Calculated properties

Cu2Al3 [P-3m1, #164] / r2SCAN, quasi-harmonic to first order, at constant pressure, with the electrons' part, if any / r2SCAN-calculated heat capacity Cp at room temperature: 116.0 J/(mol K)
La3Th3PaO13 [R3, #146] / r2SCAN, quasi-harmonic to first order, at constant pressure, with the electrons' part, if any / r2SCAN-calculated heat capacity Cp at room temperature: 424 J/(mol K)
Y3In2Ga3O12 [Ia-3d] / r2SCAN, quasi-harmonic to first order, at constant pressure, with the electrons' part, if any / r2SCAN-calculated heat capacity Cp at room temperature: 392 J/(mol K)
DyYbMg6 [P4/mmm, #123] / r2SCAN, quasi-harmonic to first order, at constant pressure, with the electrons' part, if any / r2SCAN-calculated heat capacity Cp at room temperature: 196.8 J/(mol K)
Be19B2C9 [P6_3mc, #186] / r2SCAN, quasi-harmonic to first order, at constant pressure, with the electrons' part, if any / r2SCAN-calculated heat capacity Cp at room temperature: 396 J/(mol K)
stage-1 LiC6 / r2SCAN+rVV10, quasi-harmonic to first order, at constant pressure, with the electrons' part, if any / r2SCAN-calculated heat capacity Cp at room temperature: 78.4 J/(mol K)
CoNiCuGe2 [Pmma] / r2SCAN, quasi-harmonic to first order, at constant pressure, with the electrons' part, if any / r2SCAN-calculated heat capacity Cp at room temperature: 120.5 J/(mol K)
NaErPd6O8 [Pm-3] / r2SCAN, quasi-harmonic to first order, at constant pressure, with the electrons' part, if any / r2SCAN-calculated heat capacity Cp at room temperature: 325 J/(mol K)
TaW2Pd [P4/nmm, #129] / r2SCAN, quasi-harmonic to first order, at constant pressure, with the electrons' part, if any / r2SCAN-calculated heat capacity Cp at room temperature: 97.2 J/(mol K)
hexagonal Pd2Ge [P-62m, #189] / r2SCAN, quasi-harmonic to first order, at constant pressure, with the electrons' part, if any / r2SCAN-calculated heat capacity Cp at room temperature: 74.7 J/(mol K)
Zn3BeS4 [I-42m, #121] / r2SCAN, quasi-harmonic to first order, at constant pressure, with the electrons' part, if any / r2SCAN-calculated heat capacity Cp at room temperature: 173.6 J/(mol K)
Ni5O4S [P6_3/mmc, #194] / r2SCAN, quasi-harmonic to first order, at constant pressure, with the electrons' part, if any / r2SCAN-calculated heat capacity Cp at room temperature: 217 J/(mol K)
CaPd2Si [Pnma, #62] / r2SCAN, quasi-harmonic to first order, at constant pressure, with the electrons' part, if any / r2SCAN-calculated heat capacity Cp at room temperature: 96.4 J/(mol K)
Ba2HfO4 [I4/mmm, #139] / r2SCAN, quasi-harmonic to first order, at constant pressure, with the electrons' part, if any / r2SCAN-calculated heat capacity Cp at room temperature: 151.9 J/(mol K)
Al3BS6 [P6_3, #173] / r2SCAN, quasi-harmonic to first order, at constant pressure, with the electrons' part, if any / r2SCAN-calculated heat capacity Cp at room temperature: 201 J/(mol K)
NaLi2P [Fm-3m] / r2SCAN+rVV10, quasi-harmonic to first order, at constant pressure, with the electrons' part, if any / r2SCAN-calculated heat capacity Cp at room temperature: 91.2 J/(mol K)
tetrataenite (FeNi) / r2SCAN, quasi-harmonic to first order, at constant pressure, with the electrons' part, if any / r2SCAN-calculated heat capacity Cp at room temperature: 47.8 J/(mol K)
Nb3Ir [Pm-3n] / r2SCAN, quasi-harmonic to first order, at constant pressure, with the electrons' part, if any / r2SCAN-calculated heat capacity Cp at room temperature: 96.4 J/(mol K)
Cu4Zn [I4/m, #87] / r2SCAN, quasi-harmonic to first order, at constant pressure, with the electrons' part, if any / r2SCAN-calculated heat capacity Cp at room temperature: 123.0 J/(mol K)
Cr4SnS8 [F-43m] / r2SCAN, quasi-harmonic to first order, at constant pressure, with the electrons' part, if any / r2SCAN-calculated heat capacity Cp at room temperature: 289 J/(mol K)
hexagonal TaB2 / r2SCAN, quasi-harmonic to first order, at constant pressure, with the electrons' part, if any / r2SCAN-calculated heat capacity Cp at room temperature: 51.0 J/(mol K); vs expt.: heat capacity = 48.12 J/(mol K) (AlB2 type)
β-FeB [Pnma, #62] / r2SCAN, quasi-harmonic to first order, at constant pressure, with the electrons' part, if any / r2SCAN-calculated heat capacity Cp at room temperature: 36.8 J/(mol K); vs expt.: heat capacity = 50.2 J/(mol K) (orthorhombic, 298.15 K)
Cu2InAlTe4 [I-4] / r2SCAN+rVV10, quasi-harmonic to first order, at constant pressure, with the electrons' part, if any / r2SCAN-calculated heat capacity Cp at room temperature: 192.0 J/(mol K)
monoclinic HfO2 [P2_1/c, #14] / r2SCAN, quasi-harmonic to first order, at constant pressure, with the electrons' part, if any / r2SCAN-calculated heat capacity Cp at room temperature: 57.3 J/(mol K); vs expt.: heat capacity = 60.3 J/(mol K) (298.15 K, evaluated compilation)